Computed values

a dielectric-dependent hybrid + spin-orbit coupling gives the interface of Pb0.5Ba0.5SnO3 with Pb0.5Ba0.5ZrO3, pseudomorphic on Pb0.5Ba0.5SnO3(001) (remark: this method failed a lab check: barrier for electrons) a CBO (Pb0.5Ba0.5ZrO3 relative to Pb0.5Ba0.5SnO3) of 1.840 eV.

r2SCAN meta-GGA predicts that a neutral vacant lead site (site 3 of 4) in tetragonal Pb7SeTe6 in I4/mmm, tetragonal (28-atom cell, chemical potentials of the pure elements) has a defect formation enthalpy ΔH_f of 1.9 eV.

r2SCAN meta-GGA predicts that La2Zn2SbAsO2 in P4mm has a vibrational Helmholtz energy A_vib at 50 K of 33 meV atom⁻¹, a vibrational Helmholtz energy A_vib at 100 K of 29 meV atom⁻¹, a vibrational Helmholtz energy A_vib at 200 K of 9 meV atom⁻¹, a vibrational Helmholtz energy A_vib at 298 K of -22 meV atom⁻¹, a vibrational Helmholtz energy A_vib at 600 K of -157 meV atom⁻¹ and a vibrational Helmholtz energy A_vib at 1000 K of -396 meV atom⁻¹.

r²SCAN+rVV10 predicts that Ga2Se2Te in R3m has a lowest q = 0 optical phonon frequency ν_opt (minus sign if imaginary) of -77.47 cm^-1.

r2SCAN meta-GGA predicts that the 4H-SiC–a-Hf2Nd2O7 interface (remark: a learned potential made the glass) has a dielectric film density of 7.869 g cm⁻³ and an optical dielectric constant of the insulator of 4.094.

r2SCAN meta-GGA predicts that triclinic Ni5PtTi6 in P-1, triclinic has a free-carrier plasma frequency of 2.29 eV, a v_F,rms of 1.87 ×10⁵ m/s, a ρλ of 19.4 ×10⁻¹⁶ Ω m², a lowest plasma frequency ω_p of 1.78 eV, a largest principal plasma frequency of 2.89 eV and a best-axis ρλ of 12.9 ×10⁻¹⁶ Ω m².

r2SCAN meta-GGA gives HfFePt2 in I4/mmm an average imaginary part of the interband relative permittivity (800–2500 nm) of 15.

r2SCAN meta-GGA predicts that CrFe2Ir in I4/mmm has a formation energy from the elements of -0.1 eV/atom.

HSE06+D3 gives monoclinic C8H24In2N2 in P21/c, monoclinic (remark: doubtful: two programs disagree under rVV10) an average volume per atom of 10 Å^3/atom.

PBEsol+DMFT at 600 K, paramagnetic predicts that α-CrO4Sr2 in I4/mmm, tetragonal (double counting: following, bands: pbesol, kelvin: 600) has a DMFT spectral gap in the paramagnetic state of 0.0 eV, a largest PM-state long-lived site magnetic moment along one axis calculated with DMFT of 1.90 Bohr magnetons and a largest instantaneous local magnetic moment along one axis from DMFT of 2.31 Bohr magnetons. As measured, CrO4Sr2 (I4/mmm) has a band gap of 0.3 eV (film, in-plane optical conductivity).

r²SCAN+U+rVV10 gives cubic Br6FLi4Mo in F-43m, cubic an average partial charge on lithium by Bader partitioning of 0.90 e, an average partial charge on molybdenum by Bader partitioning of 1.57 e, an average partial charge on bromine by Bader partitioning of -0.71 e and an average partial charge on fluorine by Bader partitioning of -0.93 e.

r²SCAN0 gives trigonal Ba5Nb4O15 in P-3m1, trigonal (based on the r2SCAN crystal structure) a calculated energy band gap of 5.2 eV. Measurements on it find a band gap of 3.59 eV (powder, UV-vis diffuse reflectance).

HSE06 hybrid DFT predicts that Mg on La's site in LaPdSbO6 in P312 (remark: further charges may be stable) has a (+1/0) CTL above the VBM of 0.24 eV, a (+1/0) CTL below the CBM of 3.31 eV, a (0/-1) CTL above the VBM of 0.81 eV and a (0/-1) CTL below the CBM of 2.74 eV.

HSE06 hybrid DFT predicts that Rb2KMn3Br9 in R-3m has a magnitude of the largest Mn magnetic moment within atomic spheres of 4.53 Bohr magnetons.

HSE06 hybrid DFT gives Al on Be's site in BeAl2SiN4 in I-42m a (+1/0) CTL above the VBM of 4.62 eV and a (+1/0) CTL below the CBM of 0.07 eV.

r2SCAN meta-GGA predicts that monoclinic Au2BiSn in Pm, monoclinic has an ε_1 at 633 nm of -22 and an imaginary part of the dielectric constant at a wavelength of 633 nm of 19.

r²SCAN+rVV10 predicts that Cd6InSb4I3 in I-4m2 has a G of 11 GPa and an elastic modulus of 30 GPa.

r²SCAN+rVV10 gives Y2ScNi2Bi5 in P-4m2 an average volume per atom of 25 Å^3/atom.

r2SCAN meta-GGA gives tetragonal Co3Fe3Ni in I4mm, tetragonal ((110) biaxial strain, ε_∥ = +2.4%, ε_⊥ = 0) a near-E_F spin polarization of -61.73 %, a largest local magnetic moment (spin contribution) of 2.969 Bohr magnetons, an elastic strain energy of 15.21 meV atom⁻¹ and an average in-plane stress (tensile positive) of 8.584 GPa.

r²SCAN with HSE06 band edges predicts that B on Si's site in Ba3CaSi2 in Ibam (remark: further charges may be stable) has a number of unpaired spins in charge state +2 of 1 and a number of unpaired spins in charge state 0 of 1.

r2SCAN meta-GGA gives Gd4NiO4Se4 in C2/m a calculated smallest valence-to-conduction band separation at the same k-point of 1.58 eV.

r2SCAN meta-GGA predicts that tetragonal Al6HfMo in P4/mmm, tetragonal has a free-carrier plasma frequency of 2.54 eV, a v_F,rms of 3.55 ×10⁵ m/s, a ρλ of 30.4 ×10⁻¹⁶ Ω m², a lowest plasma frequency ω_p of 2.32 eV, a largest principal plasma frequency of 2.64 eV and a best-axis ρλ of 28.0 ×10⁻¹⁶ Ω m².

r2SCAN meta-GGA predicts that Mn2Zn in I4/mmm has an imaginary part of the interband dielectric function at 3 eV of 11 and an imaginary part of the interband dielectric function at 5 eV of 8.1.

r²SCAN+rVV10 gives monoclinic SSe2 in C2, monoclinic (at 300 kelvin) a κ_lat of 1.9 W/mK, a κ_L (isotopically pure) of 1.9 W/mK, a phonon thermal conductivity for a grain size of 100 nm of 1.5 W/mK, a phonon thermal diffusivity of 1.3 mm²/s, a C_V per unit volume of 1.49 MJ/(m³ K) and an anharmonic phonon linewidth as a percentage of phonon frequency (weighted by heat capacity) of 2.9.